Calculated properties

At the r2SCAN level, the Rh2Th2O7(110) surface (space group No. 227) (remark: may be polar) shows a surface energy γ of 1.17 J/m². According to r2SCAN, Cu2MgSiS4 (space group No. 121) has a hole effective mass in the ab plane of 1.2 mₑ and a hole effective mass along the c axis of 1.3 mₑ. According to PBEsol, K2InScI6 (space group R3) has a volume per atom of 42.6 Å³/atom. At the r2SCAN level, ZrAuIn (space group F-43m) shows a centroid of the Zr-projected phonon DOS of 166 cm⁻¹, a centroid of the Au-projected phonon DOS of 111 cm⁻¹ and a centroid of the In-projected phonon DOS of 131 cm⁻¹. At the r²SCAN with HSE06 band edges level, Mg_Cu in YCuW2O8 (space group No. 2) (remark: further charges may be stable) shows an emission FWHM at 300 K for hole capture in charge state 0 of 0.58 eV. At the r2SCAN level, amorphous Ni44Pt31P25 (remark: a learned potential made the glass) shows a material density of 12.1 g cm⁻³. According to HSE06 with spin–orbit coupling, holes in BaAg2SiSe4 (space group I-42m) has a Seebeck coefficient at 900 K and a carrier concentration of 1e+18 cm⁻³ of 531 uV/K, a Seebeck coefficient at 900 K and a carrier concentration of 1e+19 cm⁻³ of 335 uV/K and a Seebeck coefficient at 900 K and a carrier concentration of 1e+20 cm⁻³ of 157 uV/K. According to r²SCAN with spin–orbit coupling, Sr2Ta2O7 (space group No. 12) has a r2SCAN gap with SOC of 5.03 eV. Measurements on Sr2Ta2O7 (Cmcm) find a band gap of 4.6 eV. At the HSE06 level, the (11-1) surface of Sr2InTaO6 (space group C2/m) (ending in Sr1.5O1.5 (out of Sr2O2) over O, from the bulk band edges) shows a valence band maximum below the vacuum level of 5.35 eV. According to r2SCAN, MnFe2 (space group No. 63) has a shortest Fe–Fe bond length of 2.53 Å and a shortest Mn–Mn bond length of 2.60 Å. According to r2SCAN, monoclinic perovskite BiScO3 (T/K = 600) has a third- to second-order force ratio F3/F2 in percent at classical thermal displacements of 21, a four-phonon percentage of the total scattering rate of heat-carrying phonons of 24 and a percentage contribution of tunneling to thermal conductivity of 43. According to r²SCAN+U, Rb3Sr2UO6 (space group No. 12) (T/K = 600) has a phonon thermal conductivity of 1.6 W/(m K), an isotopically pure lattice thermal conductivity of 1.6 W/(m K), a lattice thermal conductivity of a polycrystal with 100 nm grains of 1.4 W/(m K), a lattice component of thermal diffusivity of 0.76 mm²/s, a constant-volume heat capacity of 2.14 MJ/(m³ K) and a Cv-weighted anharmonic phonon linewidth as % of frequency of 5.4. According to r²SCAN with spin–orbit coupling, Nb3Fe5Co3Al (space group No. 156) has a magnetocrystalline anisotropy K of -1.27 MJ/m³, an anisotropy energy E_ani of -0.16 meV per magnetic atom and a spin magnetization μ₀M of 1.03 T. At the r²SCAN+rVV10 shifted to the HSE06 gap level, Ba2HTeF (space group No. 119) shows a calculated energy difference ΔE (absorption onset minus band gap) of 0.34 eV, a direct absorption edge (α = 10 μm⁻¹) of 3.73 eV, an α_dir(589 nm) of 0.00 per μm and an ideal solar cell efficiency for a 0.5 μm thick absorber with direct absorption only of 5.0 %. According to MACE-MPA-0+D3(BJ) (machine-learned potential), CsLiMgS2 (space group I-4m2) has a ΔHf of -1.50 eV atom⁻¹. At the r²SCAN with HSE06 band edges level, N_S in AgCu2PS4 (space group No. 121) (Δμ at the growth limit of lowest defect ΔHf) (remark: further charges may be stable) shows a midgap formation energy of 1.59 eV.